Simulation summary

InGa3Sb3As (Pmm2, No. 25) was studied in MACE-MPA-0 (machine-learned potential), where its average volume per atom equals 29.7 Å^3/atom.
Within DFT (PBEsol), CsRbNa2S2 (P4mm, No. 99) is found to have an average volume per atom of 28.4 Å^3/atom.
CsSnI3 (caesium tin iodide) (Pnma, No. 62) was studied in r2SCAN+rVV10, where its average volume per atom equals 45.5 Å^3/atom. Experiment gives it a volume of 43.59 Å³/atom (300 K, diffraction).
Within MACE-MPA-0+D3(BJ) (machine-learned potential), KAlSe2 (I-42d, No. 122) (under 4 GPa pressure) is found to have an average volume per atom of 24.7 Å^3/atom.
Rb2Ce2PuS6 (C2/m) was studied in r2SCAN+rVV10, where its average volume per atom equals 31.0 Å^3/atom.
TiWO4 (C2/m, No. 12) was studied in r2SCAN meta-GGA, where its average volume per atom equals 12.3 Å^3/atom.
TiWIr6 (P4/mmm, No. 123) was studied in DFT (PBEsol), where its average volume per atom equals 14.2 Å^3/atom.
Within r2SCAN meta-GGA, Ta5NbW4 (P4/mmm) is found to have an average volume per atom of 17.0 Å^3/atom.
Within r2SCAN meta-GGA, NbP2 (niobium diphosphide) (P6/mmm, No. 191) is found to have an average volume per atom of 14.8 Å^3/atom.
AlW4 (I4/m) was studied in r2SCAN+SOC, where its average volume per atom equals 15.6 Å^3/atom.
Within r2SCAN meta-GGA, ZrGa2Al6 (C2/m, No. 12) is found to have an average volume per atom of 16.9 Å^3/atom.
Within r2SCAN+rVV10, Sr5Nb3O12F (P6_3/m, No. 176) is found to have an average volume per atom of 16.4 Å^3/atom.